First-principles data

formula  space group  case  method  remark  result  measured
WRh3  No. 194  -  PBEsol with spin–orbit coupling  -  total e–ph coupling constant 0.37; relative contribution of the three lowest phonon branches to λ 11 %; Tc 0.22 K; superconducting critical temperature Tc (anisotropic calculation) 0.27 K; Tc^McMillan 0.24 K; Tc (Allen-Dynes) 0.24 K  -
polar orthorhombic ZrO2(100) deposited on Bi2Se3(0001)  -  -  r2SCAN+rVV10  -  work per unit area to separate the interface into two free surfaces 0.17 J/m²; minimum distance across the interface d_min 2.95 Å; interfacial dipole 0.22 eV  -
Cu2PO4  No. 2  -  PBEsol+U  -  low-frequency dielectric constant 12.1  -
Na2UHf2Te6  No. 12  -  r2SCAN+rVV10  -  avg. Bader charge (Na) 0.85 e; avg. Bader charge (U) 1.65 e; avg. Bader charge (Hf) 1.78 e; avg. Bader charge (Te) -1.15 e  -
BaPtAuIn  No. 160  -  GGA-PBEsol  -  softest optical mode frequency at q = 0 (negative if unstable) 63.46 1/cm; ab-plane electron-phonon resistivity at 300 K 16.59 μΩ·cm; c-axis ρe-ph at 300 K 71.76 μΩ·cm; EPC constant λ 0.492; electronic MFP λe (T = 300 K) 7.061 nm  -
Sc2MgB6  P6/mmm  -  r2SCAN meta-GGA  -  theoretical density 3.34 g/cc; cohesion energy 5.88 eV atom⁻¹; DOS at the Fermi level 0.177 per eV per atom  -
barium ditelluride  No. 15  -  r2SCAN+rVV10  -  shortest Te–Te bond length 2.84 Å; distance between the nearest barium and tellurium atoms 3.51 Å  -
Bi2Mg4O9  No. 165  (0001) facet, top layer Mg, then 3 O, from the bulk band edges  HSE06 hybrid DFT  -  surface electron affinity χ 3.99 eV  -
Ca2MgRh2  No. 71  -  HSE06 hybrid DFT  -  average volume per atom 21.3 Å³ per atom  -
CuMnS2  No. 115  -  r2SCAN meta-GGA  -  unscreened free-electron (Drude) plasma energy 3.69 eV; smallest principal Drude plasma energy ħω_p 3.47 eV; ħω of the lowest plasmon 1.64 eV; above-plasmon transparency window width 0.71 eV; absorptance averaged over the solar spectrum in the opaque limit 57 %; light transmittance τv of a 10 nm layer 87 %  -
In9SnBi2  No. 123  +0.5% biaxial strain in the (001) plane  r2SCAN meta-GGA  -  mean density of states in a window of roughly ±0.4 eV centred on EF 0.488 states/eV per atom  -
non-crystalline Al0.7Mg0.3O0.61N0.5  -  -  r2SCAN+rVV10  a learned potential made the glass  density (d) 2.969 g/cc; Young modulus 165.859 GPa; avg. CN of cations 4.179; average nearest-neighbor bond length 1.910 Å; E_form -2.236 eV atom⁻¹  -
non-crystalline (TiO2)0.883(Al2O3)0.117  -  -  r2SCAN+rVV10  a learned potential made the glass  high-frequency dielectric constant 5.00; static dielectric constant (electronic + ionic) 24.7  -
cubic rubidium hexabromostannate  -  electrons  r2SCAN with spin–orbit coupling  -  peak thermoelectric power factor per relaxation time at 300 K 2.3 ×10¹⁰ W/(m K² s); peak thermoelectric power factor per relaxation time at 600 K 6.4 ×10¹⁰ W/(m K² s); peak thermoelectric power factor per relaxation time at 900 K 11 ×10¹⁰ W/(m K² s)  -
Ni2In3SnO8  No. 12  -  r2SCAN meta-GGA  -  maximum local magnetic moment 1.60 μ_B; magnetization 0.24 T; absolute value of the spin polarization at EF 65 %; energy by which FM order is favored over the best competing order 11 meV per magnetic atom  -
calcium telluride  No. 221  at 0.5 GPa  HSE06 hybrid DFT  -  computed E_gap 0.38 eV  CaTe (Fm-3m) at ambient pressure: optical gap = 4.1 eV
P63mc MgTe(10-10) on P63mc CdS(11-20)  -  -  r2SCAN+rVV10  -  work per unit area to separate the interface into two free surfaces 0.575 J/m²; minimum distance across the interface d_min 2.44 Å; interfacial dipole 0.110 eV  -
SrCo3Si7  R-3c  -  r2SCAN meta-GGA  -  electron occupation of the 3d subshell per cobalt atom 8.1; mean energy of the filled cobalt 3d states measured from the Fermi level -1.82 eV; electron occupation of the 3p subshell per silicon atom 2.8; mean energy of the filled silicon 3p states measured from the Fermi level -4.27 eV  -
C28H28Cu2I2N6S2  No. 2  -  r2SCAN+rVV10  -  E above hull 207 meV/atom; cohesion energy 4.84 eV atom⁻¹; theoretical density 2.00 g/cc; ΔHf (incl. SOC) -0.023 eV atom⁻¹  -
4H-tin disulfide  -  Eu_Sn  r2SCAN+rVV10 with HSE06 band edges  -  zero-phonon line energy E_ZPL for capture of an electron by the defect with charge 0 1.28 eV; reorganization energy for electron capture by the q = 0 defect 0.20 eV; luminescence peak if a centre of charge 0 captures an electron radiatively 1.07 eV; emission FWHM at 300 K for electron capture in charge state 0 0.24 eV  -
NaPdUS3  Cmcm  -  r2SCAN meta-GGA  -  VBM-referenced center of mass of the occupied S 3p partial DOS -3.30 eV  -
Sr2Bi2O2S3  C2/m  -  r2SCAN with spin–orbit coupling  -  valence-band spin splitting Δv 0.00 meV; linear-in-k valence-band spin-splitting parameter 0.00 eV Å; spin-orbit-induced spin splitting in the conduction band 0.00 meV; conduction-band spin-splitting coefficient α 0.00 eV Å  -
Sc6Os7Al16  No. 225  -  r2SCAN meta-GGA  -  r2SCAN work of adhesion to Cu(111) 2.03 J/m²; wetting ratio with the copper (111) surface calculated using the r²SCAN meta-GGA 0.647  -
CoRuS4  No. 14  -  r2SCAN meta-GGA  -  shortest S–S bond length 2.19 Å; distance between the nearest cobalt and sulfur atoms 2.24 Å; distance between the nearest ruthenium and sulfur atoms 2.34 Å  -
Ba3Sr3Ca2  Pmmm  -  r2SCAN meta-GGA  -  distance between the nearest strontium and calcium atoms 4.12 Å; distance between the nearest barium and strontium atoms 4.15 Å; shortest Ba–Ba bond length 4.20 Å  -
Pt2Zn  No. 194  -  HLE17  -  mean density of states in a window of roughly ±0.2 eV centred on EF 0.474 states/eV per atom  -
MgAl2SiN4  No. 31  -  r2SCAN, of the electrons alone, at long wavelengths  -  Δn 0.036; RI 2.033  -
C10H18O6  P21/c  -  r2SCAN+rVV10  -  computed minimum direct energy gap 6.19 eV  -
Ti6MoPd  No. 139  -  r2SCAN meta-GGA  -  distance between the nearest titanium and molybdenum atoms 2.71 Å; distance between the nearest titanium and palladium atoms 2.71 Å; shortest Ti–Ti bond length 2.80 Å  -
Rh2Pt9Au  No. 123  -  r2SCAN meta-GGA  -  magnetic moment on the rhodium atom 1.23 μ_B; magnetic moment on the gold atom 0.09 μ_B  -
Gd2PdGe2  No. 12  -  r2SCAN meta-GGA  the magnetic order is undecided  maximum local magnetic moment 7.26 μ_B; magnetization 0.00 T; absolute value of the spin polarization at EF 0.00 %; energy by which FM order is favored over the best competing order -1 meV per magnetic atom  -
SnAl2O4  Cmcm  -  GGA-PBEsol  -  me* 0.54 mₑ  -